Simulation summary

formula  experimental value  functional  remark  result
ilmenite MgTiO3  highest zone-centre phonon 714 cm⁻¹ (powder, 293 K, Raman spectroscopy)  BLYP  without LO-TO splitting  highest zone-center phonon 681 cm-1
vuorelainenite (MnV2O4)  -  r2SCANh  -  calculated band gap 1.70 eV